Simulation summary

Formula  Space group  Functional  est. first 4f-to-5d transition energy of Ce(III) in absorption [eV]
trigonal Cs2NaGdHF5  P3m1  r²SCAN+U ΔSCF, scaled to measurement  3.01
tetragonal Gd2LuMg2Si3O11N  I-4  r²SCAN+U ΔSCF, scaled to measurement  1.85
triclinic Gd12Al17Si3O45N3  P1  r²SCAN+U ΔSCF, scaled to measurement  1.73
Ca2SiS4  Pnma  PBEsol ΔSCF, scaled to measurement  2.79